O7TcY3 [Amm2] by r2SCAN -> volume per atom 12.9 Å³/atom
Ni2SnZr2 [P42/mnm] by r2SCAN -> volume per atom 17.0 Å³/atom [experiment: Ni2SnZr2 (P4/mbm): volume = 17.05 Å³/atom (diffraction)]
IrO4Sr [Cmc21] by r2SCAN -> Ir 5d orbital occupancy per atom 6.1, Ir 5d-band center vs. VBM (occupied states) -5.19 eV, O 2p orbital occupancy per atom 4.9, O 2p-band center vs. VBM (occupied states) -3.14 eV
zhangpeishanite (BaClF) by TDDFT on the F centre (PBE0, in an embedded cluster) -> mean F-center absorption energy (TDDFT) 2.77 eV, F-centre excitation energy (lowest band component, TD-DFT) 2.59 eV, F-center band splitting (TDDFT) 0.55 eV